Task: estimate the DFT-PBE result for SnPtCoAu (space group F4̄3m).
Answer: theoretical electronic band gap 0.00 eV

Task: estimate the DFT-r2SCAN result for GaPdZr (space group P6̄2m).
Answer: mean absorption cross section per unit volume of a small sphere in water at wavelengths from 700 to 1350 nm 3.6 μm² per μm³ and mean absorption cross section per unit volume of a small sphere in water at wavelengths from 400 to 700 nm 12.0 μm² per μm³

Q: What does r2SCAN+rVV10 give for zinc-blende CuI?
A: The theoretical minimum direct energy gap is 1.67 eV.
In the lab, CuI (F-43m) shows a band gap of 3.12 eV (zincblende, direct, T up to about 10 K).

Q: What does rev-vdW-DF2 give for Ti₂PoS₃ (space group P6̄m2) (remark: the magnetic order is undecided)?
A: The total magnetic moment per atom is 0.18 Bohr magnetons per atom.

Q: What does DFT-r2SCAN give for Rh₂LaSi₂ (space group I4/mmm)?
A: The D_calc is 7.55 g/cm³, the decomposition energy (negative if stable) is -61 meV per atom, the cohesive energy is 5.96 eV/atom and the total DOS at the Fermi energy is 0.50 per eV per atom.

Q: What does HSE06@PBE give for rutile-type ZnF₂ (under biaxial strain of +3% in the (001) plane, other dimensions fixed)?
A: The theoretical electronic band gap is 5.94 eV.
In experiments on unstrained ZnF2 (P42/mnm), the band gap is 7.0 eV.

Q: What does DFT-PBEsol give for alpha-KHF₂ (space group I4/mcm)?
A: The lattice parameter a is 5.622 angstrom, the unit-cell edge length c is 6.743 angstrom, the D_calc is 2.434 g/cm³, the average nearest-neighbor distance is 1.545 angstrom and the mean bond length at the K site for 8-fold coordination is 2.738 angstrom.
Experiment gives KHF2 (I4/mcm) a = 5.681, c = 6.824 Å (tetragonal) and a density of 2.37 g/cm³.

Q: What does DFT-PBEsol give for vacancy-ordered double perovskite SnRb₂Cl₆ (P = 1 GPa)?
A: The theoretical electronic band gap is 2.32 eV.
Experiment gives SnRb2Cl6 (Fm-3m) at ambient pressure an optical gap of 4.42 eV (powder, diffuse reflectance).

Q: What does DFT-r2SCAN give for FePbO₃ (space group Pm3̄m)?
A: The cell volume per atom is 11.5 A^3/atom.

Task: estimate the DFT-PBEsol result for Ga₂InN₃ (space group Imm2).
Answer: formation energy per atom -0.39 eV/atom

Q: What does PET-OMat-S (machine-learned potential) give for CuNi₄Co₃ (space group P4mm)?
A: The lowest ω_opt(Γ) (< 0 if imaginary) is 82.17 cm⁻¹.

Q: What does r2SCAN+rVV10 give for Ag2Te3S (space group P-3m1)?
A: The minimum plasma frequency over polarization directions is 2.10 eV and the average interband ε2 from 800 to 2500 nm is 70.0.